{"formula": "vacancy-ordered double perovskite cesium zirconium chloride", "xc": "r2SCAN+rVV10", "calculated energy band gap [eV]": 4.04, "experimental value": "Cs2ZrCl6 (Fm-3m): optical gap 4.77 eV (nanostructure, UV-visible absorption onset)"}
{"formula": "Sr-Pt-Cu compound Sr2PtCu", "sg": "R3m, #160", "case": "in the Sr2NiCu lattice", "xc": "HSE06", "minimum optical phonon frequency ω_min at the Γ point (imaginary modes negative) [1/cm]": 78.58}
{"formula": "La3AgGa3Ge2 (lanthanum silver gallium germanide)", "sg": "P-62m, #189", "xc": "r²SCAN", "cell volume per atom [Å3/atom]": 23.3}
{"formula": "Na3WO3F3", "sg": "R3, #146", "xc": "r²SCAN", "E_hull [meV per atom]": 0.0, "cohesive energy Ec [eV/atom]": 4.95, "density [g cm⁻³]": 4.51, "E_form (SOC) [eV/atom]": -2.713}
{"formula": "C11H13BrO2Se", "sg": "Cc", "xc": "r2SCAN+rVV10", "mean Bader basin volume V_Bader of C [Å³]": 9.3, "mean Bader basin volume V_Bader of H [Å³]": 6.4, "mean Bader basin volume V_Bader of O [Å³]": 13.8, "mean Bader basin volume V_Bader of Se [Å³]": 32.5, "mean Bader basin volume V_Bader of Br [Å³]": 37.4}
{"formula": "Mg6Cu16Si7-type Zr6Ni16Ge7", "xc": "r²SCAN", "Zr root mean square displacement (1D RMSD) at 0 K [angstrom]": 0.035, "Ni root mean square displacement (1D RMSD) at 0 K [angstrom]": 0.041, "Ge root mean square displacement (1D RMSD) at 0 K [angstrom]": 0.037}
{"formula": "BaMgCu2", "sg": "R-3m", "xc": "HSE06", "bulk modulus [GPa]": 34}
{"formula": "alpha-quartz SiO2", "sg": "P3221", "case": "N on O's site next to interstitial Cu", "xc": "HSE06", "metastable E(0/-1) - E_VBM [eV]": 7.44, "metastable E_CBM - E(0/-1) [eV]": 0.34}
{"formula": "Zr3FeB7 (zirconium iron boride)", "sg": "Cmcm, #63", "xc": "r²SCAN", "ρ × λ (worst axis) [×10⁻¹⁶ Ω m²]": 32.1}
{"formula": "Sr2MgPd4P3", "sg": "P-4m2", "xc": "r²SCAN", "electric field gradient Vzz at Sr [×10²¹ V/m²]": 2.54, "EFG asymmetry (Sr)": 0.30, "size of the Sr NMR quadrupolar coupling CQ [MHz]": 18.8, "highest pure quadrupole resonance frequency of strontium [MHz]": 3.10, "electric field gradient Vzz at Mg [×10²¹ V/m²]": 0.37, "EFG asymmetry (Mg)": 0.00}
{"formula": "Cs3HSe2O8", "sg": "C2/m, #12", "xc": "r²SCAN", "K/μ": 2.14, "longitudinal sound velocity vL [km/s]": 2.92, "sound velocity vT (shear mode) [km/s]": 1.57, "average sound speed v_avg [km/s]": 1.75, "Debye temperature [K]": 193, "minimum lattice thermal conductivity [W/m·K]": 0.46}
{"formula": "LaTa3O9 (lanthanum tantalum oxide)", "sg": "C2/m, #12", "case": "interstitial hydrogen", "xc": "DD-RSH-CAM", "E(+1/0) - E_VBM [eV]": 4.93, "E_CBM - E(+1/0) [eV]": 0.00}